First-principles data

With r2SCAN+rVV10, we obtain for hexagonal Nb3KTe6 (space group P-62m) a D_calc of 5.49 g/cc, an energy of cohesion of 4.30 eV atom⁻¹ and an electronic density of states at the Fermi level N(E_F) of 0.52 per eV per atom.
With PET-MAD-S 1.6 (machine-learned potential), we obtain for trigonal Nb2PbO6 (space group P-31m) a wavenumber of the lowest-lying optical phonon at the Brillouin zone centre (negative if imaginary) of -92.85 cm^-1.
Calculations on orthorhombic BeOHF (space group Pmn2_1) with r²SCAN yield a D_calc of 2.28 g/cc, an energy above the convex hull of competing phases of 47 meV atom⁻¹ and an energy of cohesion of 4.87 eV atom⁻¹.
With r2SCAN+rVV10, we obtain for BaNiS2 (space group P4/nmm) a D_calc of 4.93 g/cc, an energy above the convex hull of competing phases of 5 meV atom⁻¹ and an energy of cohesion of 4.78 eV atom⁻¹. As measured, it has a density of 4.94 g/cm³ (tetragonal, single crystal, directly measured density).
Calculations on filled skutterudite Ir4BaAs12 with r²SCAN yield a volume per atom of 19.0 A^3/atom.
Calculations on trigonal Al3P2As (space group P3m1) with PBE yield a m_h* (harmonic average over directions) of 0.306 m_0.
Calculations on orthorhombic IrCs2OCl5 (space group Cmcm) with r2SCAN+rVV10 yield a D_calc of 4.39 g/cc, an energy above the convex hull of competing phases of 34 meV atom⁻¹ and an energy of cohesion of 3.54 eV atom⁻¹.
With GFN1-xTB (tight binding), we obtain for C (space group Fd-3m) (-0.8% uniaxial strain along [001]) a wavenumber of the lowest-lying optical phonon at the Brillouin zone centre (negative if imaginary) of 1325 cm^-1.
With PW91, we obtain for a sheet of WSSe a calculated E_gap of 1.68 eV.
Calculations on orthorhombic MnY2KO5 (space group Immm) with r2SCAN+U yield a D_calc of 4.82 g/cc.
Calculations on monoclinic Al3Ga2SiSb4 (space group C2) with r²SCAN yield a magnetization M of 0.00 Bohr magnetons per atom.
With r²SCAN, we obtain for trigonal WNbRbO6 (space group P3) a heat of formation of -2.56 eV atom⁻¹.
With r2SCAN+rVV10, we obtain for orthorhombic VNbO5 (space group Cmcm) a D_calc of 4.45 g/cc, an energy above the convex hull of competing phases of 138 meV atom⁻¹ and an energy of cohesion of 6.31 eV atom⁻¹.
Calculations on spinel Rh2MgO4 with r²SCAN yield a volume per atom of 11.2 A^3/atom. In the lab, it shows a volume of 11.08 Å³/atom (diffraction).
Calculations on Sr3GeNb2O10 (space group Cmcm) with r²SCAN yield an ε_∞ of 4.52, a lowest optical phonon frequency of 32 cm^-1 and a top of the phonon spectrum at Γ with the LO–TO correction applied of 865 cm^-1.
Calculations on a neutral Te vacancy (site 2 of 2) in Ge2STe (space group Cm) (32-atom cell) with PBEsol yield a mean outward displacement of first-shell atoms from the defect site of -0.711 angstrom and a largest displacement magnitude among host-lattice atoms of 3.298 angstrom.
Calculations on tetragonal Th2Si (space group I4/mcm) with r²SCAN yield a D_calc of 9.99 g/cc, an energy of cohesion of 6.07 eV atom⁻¹ and an electronic density of states at the Fermi level N(E_F) of 0.583 per eV per atom.
Calculations on CsMnFeS3 (space group C2221) with r²SCAN yield a heat of formation of -1.08 eV atom⁻¹.
With vdW-DF3-opt2, we obtain for tetragonal Ca2IBrF2 (space group P4mm) a magnetization M of 0.00 Bohr magnetons per atom.
With PBEsol0, we obtain for half-Heusler SnPtTi (space group F-43m) a calculated lowest direct band-gap energy E_dir of 3.007 eV.
Calculations on cubic La4Sb3P (space group Pm-3m) with PBEsol yield a heat of formation of -1.27 eV atom⁻¹.
Calculations on filled skutterudite Fe4CeP12 (space group Im-3) with r²SCAN yield a heat of formation of -0.60 eV atom⁻¹.
Calculations on tetragonal AlGaP2 (space group P-4m2) ((110) biaxial strain, ε = +2.4%) with PBEsol (remark: doubtful) yield a ⟨σ_∥⟩ (tension positive) of 2.951 GPa.
Calculations on (H3O)UVO6 (space group P21/c) with r2SCAN+rVV10 yield a magnetization M of 0.00 Bohr magnetons per atom.